Rh2O3 (corundum, low-temperature modification, R-3c, hexagonal axes, 30 atoms per cell) | measured | cell volume V 313 Å³
CaFe2As2 (I4/mmm, Z = 2, powder X-ray diffraction) | measured | cell volume V 178 Å³
Lu(SiRu)2 (I4/mmm, Z = 2) | measured | cell volume V 161 Å³
BaTiO3 (Amm2, 10 atoms per cell, diffraction) | measured | cell volume V 128 Å³
Pr2O3 (P321, Z = 1, diffraction) | measured | cell volume V 77 Å³
Ti2O3 (Pnma, 20 atoms per cell, powder, X-ray diffraction) | measured | cell volume V 181 Å³
Cs2HfI6 (Fm-3m, Z = 4, crystal structure determination) | measured | cell volume V 1560 Å³
C3H4O2N3 (P-1, Z = 4, 150 K, diffraction) | measured | cell volume V 440 Å³
ScBO3 (R-3c, hexagonal axes, Z = 6, powder, X-ray diffraction at ambient conditions) | measured | cell volume V 299 Å³
Fe3O4 (Fd-3m, 56 atoms per cell, powder X-ray diffraction) | measured | cell volume V 592 Å³
HgH4C4N2Cl2 (Imma, Z = 4, 293 K, diffraction) | measured | cell volume V 702 Å³
KSrVO4 (Pnma, Z = 4, diffraction) | measured | cell volume V 428 Å³